First-principles data

DFT-HSE06 predicts that F_O–Vac_Si in zircon-type HfSiO₄ (remark: the host may rearrange around F_O–v_Si(+2); a lower state of F_O–v_Si(+2) may be missing; F_O–v_Si can rearrange into a lower defect; v_Si(+1) can rearrange into a lower defect; the host may rearrange around v_Si(+1); v_Si can rearrange into a lower defect) has an E_bind for (F_O–Vac_Si) (q = +2) from F_O (q = +1) + Vac_Si (q = +1) (energy released on pairing) of 3.46 eV.
r²SCAN shifted to the HSE06 gap gives O19 Re4 Sr7 (C2/m, monoclinic) a calculated absorption threshold measured from the band-gap energy of 0.06 eV, an E_onset (direct absorption, α = 10/μm) of 1.20 eV, an α at 589 nm (direct transitions only) of 40 per μm and an ideal solar cell efficiency for a 0.5 μm thick absorber with direct absorption only of 29.0 %.
DFT-r2SCAN predicts that the (100) surface of CaTi2Ir2 (I4/mmm) (6.3 Å film) has an average nearest-neighbor distance of 2.589 Å, an extent of the slab's atomic coordinates along the surface normal of 4.144 Å and a shortest interatomic distance of 2.395 Å.
DFT-r2SCAN predicts that Sc2B3C (Pmm2) has a bulk modulus K of 215 GPa.
r²SCAN+rVV10 predicts that Cu2 Ru1 Te3 (Pmn2₁, orthorhombic) (spin-restricted) has a crystal density of 8.26 g/cm³, a cohesive energy of 3.92 eV atom⁻¹ and a DOS(EF) of 0.066 per eV per atom.
DFT-HSE06 predicts that the As1 C1 Ti2 (112̄0) surface (R3̄m, rhombohedral) (4.8 Å thick layer) has an electronic DOS in a window of about ±0.2 eV centered on the Fermi energy of 0.339 states/eV per atom.
DFT-r2SCAN gives Hf1 In1 Pd14 (P4/mmm, tetragonal) an unscreened Drude plasma energy of 4.24 eV, a smallest principal Drude plasma energy ħω_p of 3.80 eV, a LSPR quality factor −ε′/ε″ (λ = 633 nm) of 0.41, an absorptance averaged over the solar spectrum in the opaque limit of 34 %, a visible light transmittance of a 10 nm film of 23 % and a width of the hyperbolic region of 0.00 eV.
DFT-r2SCAN predicts that As1 Ru1 V1 (Pnma, orthorhombic) has a resistivity–mean free path product along the worst axis of 154 ×10⁻¹⁶ Ω m².
DFT-r2SCAN predicts that Ge1 Ir1 Li2 O6 (P222₁, orthorhombic) has a bulk modulus K of 130 GPa.
DFT-r2SCAN predicts that Mg1 O4 Pt2 (P4₂/mmc, tetragonal) has a maximum local magnetic moment of 0.14 Bohr magnetons, a volume magnetization μ0M of 0.10 T, a magnitude of the spin polarisation of the Fermi-level density of states of 52 % and an energy of the lowest non-ferromagnetic order relative to the ferromagnetic state of 6 meV per magnetic atom.
r²SCAN+rVV10 predicts that I5 La4 S1 (C2/m, monoclinic) has a perceptual lightness L* of 55, a colour parameter a* of 7, a colour coordinate b* of 21 and a C*ab of 22.
Experimentally, unstrained In2Te3 (F-43m) has a volume of 35.18 Å³/atom (diffraction). HSE06+D3(BJ) predicts that Bi2Te3-type In₂Te₃ (uniaxially strained by +1.5% along [112̄0]) has a V/N of 29 Å3/atom.
DFT-HSE06 gives Ca2 S5 Sb2 (P2₁/c, monoclinic) a calculated minimum direct band gap of 2.14 eV, a calculated E_gap with SO coupling of 2.09 eV and a calculated lowest direct energy gap with spin–orbit effects of 2.09 eV.
DFT-r2SCAN gives Li3 P1 Se4 (Pmn2₁, orthorhombic) a min. optical phonon freq. at Γ (imag. as negative) of 43.45 1/cm, a one-third of the trace of the high-frequency dielectric tensor of 4.545 and a static refractive index n(0) averaged over directions of 2.132.
r²SCAN+rVV10 predicts that Pbcn Mo2C(101) on Fm-3m ZrO2(111) has a shortest interatomic distance across the interface of 2.06 Å and an interfacial dipole shift of 0.01 eV.
DFT-r2SCAN predicts that CuAm2(SO4)2(TeO3)2 (P-1) has an electron effective mass at 26° from [101̄] of 18 m₀ and an electron effective mass at 8° from [111] of 34 m₀.
DFT-HSE06 gives Cr(NH₃)₂HP₂O₇·3H₂O (P1̄, triclinic) a calculated minimum direct band gap of 5.87 eV.
DFT-PBEsol gives As6 Cs1 Na15 Rb2 (P31m, trigonal) a V/N of 29 Å3/atom.
DFT-r2SCAN gives La3NiO (Pnma) a heat of formation of -1.4 eV atom⁻¹.
r²SCAN+rVV10 predicts that R-3m RbSmS2(0001) on Pbcn MgTe2O5(010) has an ideal work of separation of 0.205 J/m^2, a shortest interatomic distance across the interface of 2.89 Å and an interfacial dipole shift of -1.56 eV.
DFT-HSE06 gives S on O's site in TeO3 (R-3c) a transition level (4+/3+) above Ev of 0.36 eV, a transition level (4+/3+) below Ec of 2.57 eV, a triple donor level (3+/2+) above Ev of 1.34 eV and a triple donor level (3+/2+) below Ec of 1.59 eV.
DFT-r2SCAN gives Ce1 Rh2 Sn2 (P4/nmm, tetragonal) a distance between the nearest rhodium and tin atoms of 2.57 Å and a distance between the nearest cerium and rhodium atoms of 3.42 Å.
DFT-HSE06 predicts that Si1 Y3 (Pnma, orthorhombic) has an electronic DOS in a window of about ±0.4 eV centered on the Fermi energy of 0.849 states/eV per atom.
DFT-PBEsol predicts that the Al4 Ca1 Pt1 (110) surface (Cmcm, orthorhombic) (4.0 Å thick layer) has a calculated band gap of 0.0 eV.